Mn3Ni4Ge4 in Immm
functional: DFT (r2SCAN)
magnetisation: 0.89 T
spin polarisation at Fermi level: -22 %

U$_2$LiK$_2$S$_6$ in C2/m, #12
functional: r2SCAN+rVV10
magnetisation: 0.12 T

Eu5O4(SeO3)2Br3 in C2/m
functional: DFT (r2SCAN)
magnetisation: 1.00 T

Cr$_2$MnK$_2$Se$_6$ in C2/m, #12
functional: r2SCAN+rVV10
magnetisation: 0.39 T

Ni$_{10}$ScCa in Pmmm, #47
functional: DFT (r2SCAN)
magnetisation: 0.33 T
spin polarisation at Fermi level: -60 %

Fe$_3$SrSi$_2$ in P6$_3$/mmc, #194
functional: DFT (r2SCAN)
magnetisation: 0.71 T
spin polarisation at Fermi level: -23 %

Cs2KSb2 in C2/c
functional: r2SCAN+rVV10
magnetisation: 0.049 T
spin polarisation at Fermi level: -99 %

Sn$_4$Pt$_3$MnBa$_2$ in P$\bar{4}$m2, #115
functional: DFT (r2SCAN)
magnetisation: 0.18 T
spin polarisation at Fermi level: 5 %

Zn$_2$SrF$_7$ in Cmmm, #65
functional: DFT (r2SCAN)
magnetisation: 0.095 T
spin polarisation at Fermi level: -100 %

Ba6N3Te in P21/m
functional: r2SCAN+rVV10
magnetisation: 0.012 T
spin polarisation at Fermi level: 35 %

vanadium fluorophosphate in P$\bar{1}$, #2
functional: r2SCAN+U
magnetisation: 0.15 T

MnTl$_3$Sb$_2$Te$_6$ in C2/m, #12
functional: r2SCAN+rVV10
magnetisation: 0.13 T
spin polarisation at Fermi level: 79 %

NpCeBa$_2$O$_6$ in Fm$\bar{3}$m, #225
functional: r2SCAN+U
magnetisation: 0.20 T

VCrMn2 in P4/mmm
functional: DFT (r2SCAN)
magnetisation: 0.20 T
spin polarisation at Fermi level: 71 %

NpK$_3$O$_2$F$_5$ in I4$_1$/a, #88
functional: r2SCAN+U
magnetisation: 0.063 T

Ir$_2$RhNi$_3$ in Fddd, #70
functional: DFT (r2SCAN)
magnetisation: 0.092 T
spin polarisation at Fermi level: 3 %

CeSi$_3$N$_5$ in P2$_1$2$_1$2$_1$, #19
functional: DFT (r2SCAN)
magnetisation: 0.11 T

Ba2Ti2O5 in Pmmm
functional: r2SCAN+U
magnetisation: 0.048 T
spin polarisation at Fermi level: 53 %

PuIn$_2$KBr$_6$ in R3, #146
functional: r2SCAN+rVV10
magnetisation: 0.16 T

Al(SeO3)2·2H2O in P21/c
functional: r2SCAN+rVV10
magnetisation: 0.072 T
spin polarisation at Fermi level: -100 %

Fe$_2$TlK$_3$Cl$_9$ in Cm, #8
functional: r2SCAN+U+rVV10
magnetisation: 0.029 T

CoHf$_2$Sc in Cmcm, #63
functional: DFT (r2SCAN)
magnetisation: 0.054 T
spin polarisation at Fermi level: 6 %

FeIrSi in Pnma
functional: DFT (r2SCAN)
magnetisation: 0.85 T
spin polarisation at Fermi level: -55 %

MnSr$_4$As$_4$ in P4$_2$/nmc, #137
functional: r2SCAN+rVV10
magnetisation: 0.13 T
spin polarisation at Fermi level: 100 %

V$_8$O$_{15}$ in P$\bar{1}$, #2
functional: r2SCAN+U
magnetisation: 0.50 T
spin polarisation at Fermi level: 100 %

C$_{20}$H$_{14}$MnO$_{10}$ in P$\bar{1}$, #2
functional: r2SCAN+rVV10
magnetisation: 0.14 T

Np$_3$MnNa$_4$N$_8$ in P$\bar{1}$, #2
functional: DFT (r2SCAN)
magnetisation: 0.32 T

Pt$_5$Ni in P4/mmm, #123
functional: DFT (r2SCAN)
magnetisation: 0.37 T
spin polarisation at Fermi level: -28 %

CrSe$_2$O$_6$ in P2$_1$/c, #14
functional: r2SCAN+U
magnetisation: 0.18 T

dicobalt boride in Pnma, #62
functional: DFT (r2SCAN)
magnetisation: 0.96 T
spin polarisation at Fermi level: -50 %
experiment: Co2B (I4/mcm): saturation moment per atom = 0.5222 μB (single crystal, easy-axis spontaneous magnetization from Arrott-Belov plots)

Ba2GdCl7 in P21/c
functional: r2SCAN+rVV10
magnetisation: 0.29 T

CeSrTlCl$_6$ in P$\bar{3}$1c, #163
functional: r2SCAN+U
magnetisation: 0.037 T